DFT results

Compound, Symmetry, Functional, Result, observed
ZnHfF6, #148, r2SCAN, ε∞ 2.20; frequency of the softest optical mode at the Brillouin-zone center 90 cm-1; wavenumber of the highest vibrational mode at the Brillouin zone center with TO–LO splitting 652 cm-1, -
Li3BiBr3Cl3, #157, r2SCAN, ε∞ 3.23; frequency of the softest optical mode at the Brillouin-zone center 46 cm-1; wavenumber of the highest vibrational mode at the Brillouin zone center with TO–LO splitting 382 cm-1; average polar-mode frequency ⟨ω⟩ 129 cm-1, -
CsI3Cl2, #38, r2SCAN, ε∞ 3.99, -
BaGeF6, #166, r2SCAN, ε∞ 2.25; frequency of the softest optical mode at the Brillouin-zone center -35 cm-1; wavenumber of the highest vibrational mode at the Brillouin zone center with TO–LO splitting 653 cm-1, -
Na2BaNb2O7, #139, r2SCAN, ε∞ 4.33; frequency of the softest optical mode at the Brillouin-zone center -81 cm-1; wavenumber of the highest vibrational mode at the Brillouin zone center with TO–LO splitting 878 cm-1, -
Cs2O, #164, r2SCAN, ε∞ 4.09, -
CsGaO2, #227, r2SCAN, ε∞ 3.22; lowest optical phonon frequency -137 cm-1; wavenumber of the highest vibrational mode at the Brillouin zone center with TO–LO splitting 898 cm-1, -
TaO2I, #8, r2SCAN, ε∞ 5.90, -
BeTh2O4Se, #57, HSE06, ε∞ 5.33; frequency of the softest optical mode at the Brillouin-zone center 44 cm-1; wavenumber of the highest vibrational mode at the Brillouin zone center with TO–LO splitting 815 cm-1, -
BiB3O6, #5, r2SCAN, ε∞ 3.85, "electronic permittivity 2.9 (monoclinic, single crystal, along b, 300 K, polarized IR reflectivity)"
orthorhombic GeSe, -, r2SCAN, ε∞ 14.32, -
LiBeF3, #114, r2SCAN, ε∞ 1.60, -
NaCoSe2, P-3m1, r2SCAN, ε∞ 11.97; frequency of the softest optical mode at the Brillouin-zone center 131 cm-1; highest phonon frequency 278 cm-1, -
PbGa2SiS6, P1, r2SCAN, ε∞ 5.98, -
chalcopyrite CuGaS2, #122, r2SCAN, ε∞ 7.43; frequency of the softest optical mode at the Brillouin-zone center 84 cm-1; wavenumber of the highest vibrational mode at the Brillouin zone center with TO–LO splitting 389 cm-1; average polar-mode frequency ⟨ω⟩ 260 cm-1, electronic permittivity 6.15 (chalcopyrite)
Zr3GeO7, #160, r2SCAN, ε∞ 5.61; frequency of the softest optical mode at the Brillouin-zone center 133 cm-1; wavenumber of the highest vibrational mode at the Brillouin zone center with TO–LO splitting 736 cm-1, -
AlBS3, #9, r2SCAN, ε∞ 5.39; frequency of the softest optical mode at the Brillouin-zone center 124 cm-1; wavenumber of the highest vibrational mode at the Brillouin zone center with TO–LO splitting 774 cm-1; average polar-mode frequency ⟨ω⟩ 276 cm-1, -
Cs2Na3(CN2)2(N3), #42, PBEsol, ε∞ 3.08; frequency of the softest optical mode at the Brillouin-zone center 46 cm-1; wavenumber of the highest vibrational mode at the Brillouin zone center with TO–LO splitting 2168 cm-1; frequency of Na vibrating in phase with its periodic images 155 cm-1, -
NaGe3P3, #26, r2SCAN, ε∞ 8.62, -
Ta2O5, #141, r2SCAN, ε∞ 4.87; lowest optical phonon frequency -16 cm-1; greatest of the three principal refractive indices 2.26; maximum principal value of the tantalum Born effective charge tensor 9.75 e, Ta2O5 (phase not stated): electronic permittivity 4.84 (refractive index squared)
Na2TiWO6, #146, HSE06, ε∞ 4.59; frequency of the softest optical mode at the Brillouin-zone center 75 cm-1; wavenumber of the highest vibrational mode at the Brillouin zone center with TO–LO splitting 972 cm-1, -
TlBiS2, #166, r2SCAN, ε∞ 12.99, -
Na3YF6, #146, r2SCAN, ε∞ 1.91; frequency of the softest optical mode at the Brillouin-zone center 135 cm-1; wavenumber of the highest vibrational mode at the Brillouin zone center with TO–LO splitting 493 cm-1, -
K2NaBP2, Ibam, r2SCAN, ε∞ 7.04; frequency of the softest optical mode at the Brillouin-zone center 84 cm-1; wavenumber of the highest vibrational mode at the Brillouin zone center with TO–LO splitting 607 cm-1, -